Q: What does PBE give for the (111) surface plane of CaF2-type NiSi2 (6.3 Å film)?
A: The density of states within about 0.2 eV of the Fermi level is 0.461 states/eV per atom.

Task: estimate the AM05 result for Li2CGe [P63/mmc] (remark: doubtful).
Answer: density of states within about 0.2 eV of the Fermi level 0.385 states/eV per atom

Task: estimate the PBEsol result for B2 VRu [Pm-3m].
Answer: density of states within about 0.2 eV of the Fermi level 1.530 states/eV per atom, mean Fermi velocity 3.141 10⁵ m/s, Drude plasma energy (mean over directions) 6.059 eV and resistivity times mean free path, ρλ (mean over directions) 5.035 10⁻¹⁶ Ω m²

Task: estimate the PBEsol result for ZrTiGe [R3m].
Answer: density of states within about 0.2 eV of the Fermi level 0.500 states/eV per atom, mean Fermi velocity 2.220 10⁵ m/s, shear modulus (Hill average) 32.61 GPa, Young's modulus (Hill average) 88.61 GPa, elastic constant C11 119.6 GPa and elastic constant C12 92.87 GPa

Q: What does r²SCAN give for TiAl2 [I4/mmm]?
A: The density of states within about 0.2 eV of the Fermi level is 0.459 states/eV per atom, the mean Fermi velocity is 5.022 10⁵ m/s, the Drude plasma energy (mean over directions) is 4.842 eV, the Drude plasma energy (in the basal plane) is 5.054 eV, the Drude plasma energy (along c) is 4.386 eV and the resistivity times mean free path, ρλ (mean over directions) is 13.13 10⁻¹⁶ Ω m².

Task: estimate the r²SCAN result for hcp Os (+1.5% shear strain between [0001] and [1-100]).
Answer: density of states within about 0.2 eV of the Fermi level 0.575 states/eV per atom, mean Fermi velocity 8.178 10⁵ m/s, Drude plasma energy (mean over directions) 8.626 eV, resistivity times mean free path, ρλ (mean over directions) 5.554 10⁻¹⁶ Ω m², energy relative to the unstrained cell 2.654 meV/atom and shear stress 4.044 GPa

Q: What does PBEsol give for hR3-CaSi2 (-1.2% uniaxial strain along [11-20])?
A: The density of states within about 0.2 eV of the Fermi level is 0.248 states/eV per atom, the mean Fermi velocity is 4.101 10⁵ m/s, the Drude plasma energy (mean over directions) is 2.458 eV, the resistivity times mean free path, ρλ (mean over directions) is 39.22 10⁻¹⁶ Ω m², the energy relative to the unstrained cell is 1.131 meV/atom and the uniaxial stress, positive in tension is -1.441 GPa.

Task: estimate the LAK result for hcp Mg [P63/mmc] (at 1 GPa) (remark: doubtful).
Answer: density of states within about 0.2 eV of the Fermi level 0.309 states/eV per atom

Q: What does WC give for IrPtNiAl3 [P4mm]?
A: The density of states within about 0.2 eV of the Fermi level is 0.313 states/eV per atom.

Q: What does r²SCAN give for TiMoCu2 [Pmmm]?
A: The density of states within about 0.2 eV of the Fermi level is 1.006 states/eV per atom, the mean Fermi velocity is 3.416 10⁵ m/s, the shear modulus (Hill average) is 47.31 GPa, the Young's modulus (Hill average) is 130.2 GPa, the Drude plasma energy (mean over directions) is 5.669 eV and the resistivity times mean free path, ρλ (mean over directions) is 6.724 10⁻¹⁶ Ω m².

Task: estimate the r²SCAN result for Na [Im-3m].
Answer: density of states within about 0.2 eV of the Fermi level 0.449 states/eV per atom, mean Fermi velocity 11.00 10⁵ m/s, shear modulus (Hill average) 2.85 GPa, Young's modulus (Hill average) 7.62 GPa, elastic constant C11 8.71 GPa and elastic constant C12 7.18 GPa
Experimentally, it has a shear modulus of 2.53 GPa, a Young's modulus of 3.9 GPa (polycrystal, 295 K, nanoindentation), a C11 of 7.4 GPa (bcc, 298 K) and a C12 of 6.2 GPa (bcc, 298 K).

Task: estimate the PBEsol result for hexagonal WC [P-6m2] (+2.4% uniaxial strain along [0001], other dimensions held).
Answer: density of states within about 0.2 eV of the Fermi level 0.136 states/eV per atom, Drude plasma energy (mean over directions) 3.088 eV, Drude plasma energy (in the basal plane) 2.874 eV, Drude plasma energy (along c) 3.477 eV, resistivity times mean free path, ρλ (mean over directions) 28.67 10⁻¹⁶ Ω m² and resistivity times mean free path, ρλ (in the basal plane) 31.13 10⁻¹⁶ Ω m²